Computed values

With fully quasi-harmonic phonons in HSE06 (with r2SCAN's k-mesh correction), we obtain for chalcopyrite zinc germanium diarsenide [I-42d] a mean linear thermal expansion at 300 K in the full quasi-harmonic approximation by HSE06 of 7.1 10⁻⁶/K.
With r2SCAN+rVV10, we obtain for monoclinic C₇H₁₀N₂O₅ [P2₁] a volume of 8.1 Å³/atom. In experiments on C7H10N2O5 (P21), the volume is 8.48 Å³/atom (110 K, diffraction).
With HSE06, we obtain for the zinc-blende aluminum antimonide (100)/cubic cadmium selenide (100) heterojunction, lattice match 3 a valence offset (film less substrate) of 0.94 eV.
With r2SCAN, we obtain for the (0 0 1) facet of triclinic distrontium divanadate [P-1] (O-terminated, with O and SrO beneath, from the bulk band edges) a surface ionization energy of 6.67 eV.